germanium monoselenide (space group No. 166), temperature: 300 K | r2SCAN+rVV10 | lattice thermal conductivity (a) 8.2 W/(m K) | lattice thermal conductivity (b) 8.2 W/(m K) | lattice thermal conductivity (c) 1.2 W/(m K) [observed: GeSe (Pnma): thermal conductivity = 1.8 W/(m K) (polycrystal, 300 K), thermal conductivity = 1.57 W/(m K) (polycrystal, 94% dense, 300 K, laser flash)]